Simulation summary

- 1T-PtS2 (P-3m1): HSE06+D3 formation energy from the elements -0.42 eV per atom [lab value: formation enthalpy = -110 kJ/mol (298 K, thermochemical tables)]
- Si₂N₂O(110) [Cmc2₁]/Y₃GaO₆(110) [Cmc2₁] heterojunction: r2SCAN+rVV10 with HSE06 band edges Ev(film) - Ev(substrate) 1.47 eV, Ec(film) - Ec(substrate) 2.69 eV